DFT-PBEsol predicts that wurtzite beryllium monoxide in P63mc, No. 186 has a lattice constant a of 2.696 Å, a lattice constant c of 4.378 Å, a density of 3.014 g/cm³ and a mean distance to the nearest neighbour of 1.646 Å. Measurements on it find a = 2.698, c = 4.379 Å (wurtzite) and a density of 3.02 g/cm³ (wurtzite, ceramic, 298 K).

DFT-PBEsol predicts that TiSiC2 in P-4m2 (-1% biaxial strain in the (110) plane) has a lattice constant a of 3.173 Å, a lattice constant c of 9.135 Å, a density of 3.612 g/cm³, a mean distance to the nearest neighbour of 1.933 Å, a shortest distance from Si to its first shell of neighbours of 1.894 Å and a longest distance from Si to its first shell of neighbours of 1.917 Å.

DFT-PBEsol predicts that cubic sodium monosulfide has a lattice constant a of 6.506 Å, a density of 1.882 g/cm³, a mean distance to the nearest neighbour of 2.817 Å and a mean distance from Na to its 4 nearest neighbours of 2.817 Å. When Na2S (Fm-3m) is measured, a = 6.539 Å (antifluorite) and the density is 1.85 g/cm³ (288 to 298 K).

PBE+D3(BJ) predicts that trigonal MoSTe in P-3m1, No. 164 has a lattice constant a of 3.315 Å and a lattice constant c of 12.91 Å.

DFT-r2SCAN gives cubic NaSbF6 (sodium antimony hexafluoride) in Fm-3m, No. 225 (uniaxial strain ε = -1.5% along [111]) (remark: doubtful) a lattice constant a of 8.271 Å, a shortest distance from Na to its first shell of neighbours of 2.244 Å, a longest distance from Na to its first shell of neighbours of 2.244 Å and a mean transverse strain of 0.677 %. In the lab, unstrained NaSbF6 (NaSbF6 type, cubic, Fm-3m) shows a = 8.184 Å.

DFT-PBEsol gives trigonal AlBNP in P3m1, No. 156 (uniaxial strain ε = -1% along [11-20]) a lattice constant a of 3.152 Å, a lattice constant c of 5.310 Å, a density of 3.027 g/cm³, a mean distance to the nearest neighbour of 1.762 Å, a shortest distance from B to its first shell of neighbours of 1.593 Å and a longest distance from B to its first shell of neighbours of 1.593 Å.

DFT-r2SCAN gives tetragonal Sr2TiNbO6 in P4/mmm, No. 123 ((001) plane strained biaxially by -1.5%) a lattice constant a of 5.531 Å, a lattice constant c of 4.018 Å, a density of 5.565 g/cm³, a mean distance to the nearest neighbour of 2.123 Å, a shortest distance from O to its first shell of neighbours of 1.942 Å and a longest distance from O to its first shell of neighbours of 2.009 Å.

PBE+D3(BJ) gives 2H-SnS2 in P-3m1 (+1% biaxial strain in the (0001) plane) a lattice constant a of 3.705 Å, a lattice constant c of 5.748 Å, a density of 4.444 g/cm³, a mean distance to the nearest neighbour of 2.593 Å, a shortest distance from Sn to its first shell of neighbours of 2.593 Å and a longest distance from Sn to its first shell of neighbours of 2.593 Å. When unstrained SnS2 (CdI2 type, P-3m1) is measured, a = 3.65, c = 5.89 Å. When unstrained SnS2 (berndtite, P-3m1) is measured, the density is 4.5 g/cm³ (synthetic).

DFT-PBEsol predicts that a Ti_Re center in tetragonal Re2Al in I4/mmm, No. 139 (1-in-18 replacement) has a lattice constant a of 3.009 Å, a lattice constant c of 9.404 Å, a mean distance from the doped site to its 14 nearest neighbours of 2.825 Å and a change in volume per atom of 0.628 %.

DFT-PBEsol gives rhombohedral Hg2AsI in R3m, No. 160 a lattice constant a of 4.499 Å, a lattice constant c of 22.84 Å, a density of 7.501 g/cm³, a mean distance to the nearest neighbour of 2.674 Å and a shortest distance between two atoms of 2.531 Å.

DFT-PBE gives monoclinic CdZn3STe3 in Pm, No. 6 ((001) plane strained biaxially by -1%) a lattice constant a of 10.18 Å, a lattice constant b of 4.272 Å, a lattice constant c of 10.40 Å, a density of 5.319 g/cm³, a mean distance to the nearest neighbour of 2.556 Å and a shortest distance from Te to its first shell of neighbours of 2.638 Å.

DFT-PBEsol predicts that cubic LiMgPdSn in F-43m, No. 216 has a lattice constant a of 6.427 Å, a density of 6.414 g/cm³ and a mean distance to the nearest neighbour of 2.783 Å. Experiment gives LiMgPdSn (F-43m) a = 6.42 Å (diffraction).